Computed values

tetragonal Mn1 Sn2 (I4/mmm) by PBEsol (remark: not the ground state) -> mean atomic volume 20.8 Å3/atom [experimental value: Mn1 Sn2 (I4/mcm): volume 20.13 Å³/atom (diffraction)]